First-principles data

Task: estimate the DFT (r2SCAN) result for palladinite (palladous oxide).
Answer: rigidity modulus 36 GPa and modulus of elasticity 102 GPa

Q: What does VASP (PBEsol with hybrid band edges) give for cubic GaN, doped with 10^18.76 cm⁻³ Mg and 10^18.7 cm⁻³ Ge, grown at 1400 °C with anion share 1 and 10^0 bar of hydrogen, annealed at 800 °C (remark: hydrogen from H2 or its compound with the anion, whichever gives it the lower chemical potential)?
A: The acceptor ionization energy is 0.127 eV.

Task: estimate the DFT (r2SCAN) result for CsNdO2 [#194].
Answer: volume 20.2 Å³/atom
When it is measured, the volume is 20.03 Å³/atom (diffraction).

Q: What does DFT (PBEsol) give for CGeTi2 [#194] (using the Ti2CS cell parameters)?
A: The average nearest-neighbor distance is 2.211 Å and the average nearest-neighbor distance at the 6-coordinate Ge site is 2.521 Å.

Q: What does DFT (r2SCAN) give for Ge3O8Sn2 [#166]?
A: The ρ_calc is 4.75 g/cc and the E_coh is 4.77 eV/atom.

Q: What does r2SCAN+rVV10 give for NbO6VZn [#8]?
A: The ρ_calc is 4.92 g/cc, the energy above the convex hull of competing phases is 48 meV/atom and the E_coh is 5.87 eV/atom.

Q: What does DFT (r2SCAN) give for AsCsLiMg [#164]?
A: The magnetic moment is 0.00 μB/atom.

Task: estimate the DFT (PBE) result for spinel trigermanium tetranitride.
Answer: electron effective mass 0.18 m_e

Q: What does DFT (r2SCAN) give for AgCrS4Ti [#74]?
A: The maximum local spin moment is 3.021 μ_B.

Q: What does r2SCAN+rVV10 give for Cu3Hg(OH)6Cl2 [R-3m]?
A: The maximum local magnetic moment is 0.68 μ_B, the magnetisation μ0M is 0.00 T and the energy of the lowest non-ferromagnetic order relative to the ferromagnetic state is -33 meV per magnetic atom.

Task: estimate the a calculation of effective masses (r2SCAN on HSE06's structure, without spin-orbit coupling) result for Ca2O3Tl2 [#166].
Answer: hole effective mass in the heaviest direction 2.40 m_e, VB1–VB2 splitting at the VBM 0.64 eV, smallest vertical gap to the next band up among states near the conduction band edge 0.37 eV and smallest separation ΔE_min to the next band for near-edge hole states 0.06 eV

Q: What does DFT (r2SCAN) give for Li2SrV2O7 [I4/mmm]?
A: The electron effective mass is 0.41 m_e.